Calculations on ruthenium monoaluminide [Pm$\bar{3}$m] (on the lattice of RuSi) with DFT (PBEsol) yield a λ$_{e}$-ph of 0.337 and an electron mean free path λ (300 K) of 10.62 nm.
With DFT-LDA, we obtain for La$_{2}$Sc$_{2}$Pb$_{2}$C [I4/mmm] a V/N of 24.4 Å³/atom.
With r2SCAN meta-GGA, we obtain for MoNi$_{5}$Be$_{4}$ [P4/mmm] a D$_{calc}$ of 7.44 g cm⁻³, an E$_{hull}$ (compound itself excluded from the hull) of 3 meV atom⁻¹, a crystal binding energy relative to isolated atoms of 4.78 eV/atom and an electronic DOS g(E$_{F}$) of 0.39 per eV per atom.
Calculations on LuCuS$_{2}$ [P3m1] with DFT (PBEsol) yield a softest optical mode frequency at q = 0 (negative if unstable) of 87.15 cm⁻¹, a κ$_{l}$,avg (300 K) of 6.981 W/m-K, a κ$_{lat}$ ⊥ c at room temperature of 7.765 W/m-K, a lattice thermal conductivity parallel to c (300 K) of 5.411 W/m-K and an average lattice thermal conductivity of the isotopically pure crystal at room temperature of 7.007 W/m-K.
With r2SCAN meta-GGA, we obtain for Si5N7 [P-6] a V/N of 10.2 Å³/atom.
With r2SCAN meta-GGA, we obtain for alpha-elemental tin an a of 6.566 Å, a D$_{calc}$ of 5.570 g cm⁻³, an average nearest-neighbor distance ⟨d$_{NN}$⟩ of 2.843 Å, a minimum first-shell distance around Sn of 2.843 Å and a longest Sn–X distance (X = first-shell neighbor) of 2.843 Å. When it is measured, a = 6.489 Å (α (gray tin, diamond cubic), 298 K) and the density is 5.85 g/cm³ (α).
Calculations on Nb5Mo2Re [P4/mmm] with DFT (PBE) yield a V/N of 17.0 Å³/atom.
Calculations on Nb$_{2}$VB$_{6}$ [R$\bar{3}$m] with DFT (PBE) yield a ΔE$_{f}$ of -0.71 eV/atom.
Calculations on AlB2-type niobium diboride [P6/mmm] (-0.5% uniaxial strain along [0001]) with DFT (PBEsol) yield a ρλ figure of merit for basal-plane transport of 6.189 10⁻¹⁶ Ω m², a c-axis resistivity scaling figure of merit (ρ$_{0λ}$) of 5.790 10⁻¹⁶ Ω m², a strain-induced change in total energy of 0.332 meV atom⁻¹ and a uniaxial tensile stress (negative in compression) of -1.845 GPa.
With r2SCAN meta-GGA, we obtain for NbTcB [P$\bar{6}$2m] a D$_{calc}$ of 8.98 g cm⁻³, an E$_{hull}$ (compound itself excluded from the hull) of -4 meV atom⁻¹, a crystal binding energy relative to isolated atoms of 6.93 eV/atom and an electronic DOS g(E$_{F}$) of 0.29 per eV per atom.
Calculations on LiB$_{3}$ [P4/mbm] with r2SCAN meta-GGA yield a D$_{calc}$ of 1.78 g cm⁻³, an E$_{hull}$ (compound itself excluded from the hull) of -80 meV atom⁻¹ and a crystal binding energy relative to isolated atoms of 5.31 eV/atom.
With DFT (PBE), we obtain for HfNb$_{4}$C$_{5}$ [R$\bar{3}$m] (+1.2% biaxial strain in the (0001) plane) a (0001) out-of-plane strain of -0.760 %.
With r2SCAN+U+rVV10, we obtain for FeBrCl [Pmn2$_{1}$] a D$_{calc}$ of 4.17 g cm⁻³ and an E$_{hull}$ (compound itself excluded from the hull) of 40 meV atom⁻¹.
With r2SCAN meta-GGA, we obtain for CsCl-type LiAg (-1% biaxial strain in the (110) plane) a softest optical mode frequency at q = 0 (negative if unstable) of 318.3 cm⁻¹.
With r2SCAN, for the best-conducting or the mean polarisation, we obtain for LiSc$_{2}$O$_{3}$ [Immm] an interband onset energy (interband ε₂ = 1, best-conducting or average polarisation) of 5.85 eV and a first plasmon energy E$_{p}$ (best-conducting or mean polarisation) of 2.58 eV.
With r2SCAN meta-GGA, we obtain for YScAs2 [P4/mmm] a magnetic moment of 0.00 μB per atom.
Calculations on RbBC$_{7}$ [P$\bar{6}$m2] with r2SCAN meta-GGA yield a magnetic moment of 0.00 μB per atom.
With a fit to the RPA's screening (on r2SCAN's bands), we obtain for ordered NaI$_{0.75}$Br$_{0.25}$ [Pm$\bar{3}$m] a range-separation parameter of 1.14 Å⁻¹.
With DFT (PBEsol), we obtain for YAl2Si2 [P-3m1] an electrical resistivity at 300 K of 14.4 μΩ-cm.
Calculations on zinc-blende GaAs [F-43m] (+0.75% shear strain between [110] and [001]) with mBJ yield an effective mass of electrons of 0.08 m₀. As measured, unstrained GaAs (F-43m) has an electron mass of 0.065 m_e (Gamma valley).
Calculations on Tl$_{2}$Sn$_{2}$S$_{3}$ [C2/c] with r2SCAN+rVV10, averaged at 300 K yield an average hole effective mass of 0.77 m₀.
With DFT-LDA, we obtain for zinc-blende InP [F-43m] (at 6 GPa) a direction-averaged hole mass m$_{h}$ (harmonic mean) of 0.154 m₀. When InP (F-43m) at ambient pressure is measured, the hole mass is 0.64 m_e (density-of-states).
Calculations on CsInO2 [P4/nmm] with r2SCAN+rVV10 yield a V/N of 19.8 Å³/atom.
Calculations on CSn$_{2}$ [Imma] with DFT-LDA yield a V/N of 19.8 Å³/atom.
Calculations on ordered Sc$_{0.25}$Ga$_{0.25}$Al$_{0.5}$N [P$\bar{4}$2m] (+2.4% biaxial strain in the (001) plane) with DFT (PBEsol) yield an elastic constant C$_{33}$ of 197.3 GPa, an elastic constant C$_{44}$ of 114.7 GPa, a strain-induced change in total energy of 7.327 meV atom⁻¹, an average in-plane stress (tensile positive) of 4.120 GPa, a Poisson's ratio (Hill) of 0.308 and a speed of sound (longitudinal, polycrystalline) of 8.233 km s⁻¹.
With HSE06 hybrid DFT, we obtain for Ba3Pt3F16 [P-1] a theoretical minimum direct energy gap of 3.13 eV.
With HSE06@PBE, we obtain for ZnHfP$_{2}$ [R3m] (at 1 GPa) a theoretical lowest direct bandgap of 2.406 eV.
With r2SCAN+rVV10, we obtain for KLi$_{3}$TiS$_{4}$ [P$\bar{4}$3m] a V/N of 25.0 Å³/atom.
Calculations on V(PO$_{4}$)(OH) [C2/c] with r2SCAN meta-GGA (remark: the magnetic order is undecided) yield a largest atomic magnetic moment of 0.82 μB, a saturation magnetization of 0.14 T and an energy of the lowest non-ferromagnetic order relative to the ferromagnetic state of 1 meV per magnetic atom.
Calculations on rhombohedral elemental antimony (at 2 GPa) with PET-OMat-S (machine-learned potential) yield a V/N of 30.5 Å³/atom. Experiment gives Sb (R-3m) at ambient pressure a volume of 29.96 Å³/atom (4 K, diffraction).
With DFT (PBEsol), we obtain for perovskite KMgF3 [Pm-3m] a Poisson's ratio (Hill) of 0.235, a speed of sound (longitudinal, polycrystalline) of 6.619 km s⁻¹, an aggregate shear-wave velocity V$_{S}$ of 3.893 km s⁻¹ and a θ$_{D}$ from the mean sound velocity of 551.3 K. Experiment gives it a Poisson's ratio of 0.233 (perovskite, single crystal, 293 K, Hill average of single-crystal constants, ultrasonic pulse), a longitudinal speed of sound of 6.669 km/s (perovskite, single crystal, 293 K, Hill average of single-crystal constants, ultrasonic pulse), a transverse speed of sound of 3.938 km/s (perovskite, single crystal, 298 K, Hill average of single-crystal constants, ultrasonic pulse) and a Debye temperature of 556.5 K (perovskite, single crystal, 293 K, from elastic constants, from Hill average velocities, ultrasonic pulse).
With PBE+D3(BJ), we obtain for MoSeTe [R3m] (+1.2% biaxial strain in the (0001) plane) a theoretical bandgap of 0.51 eV.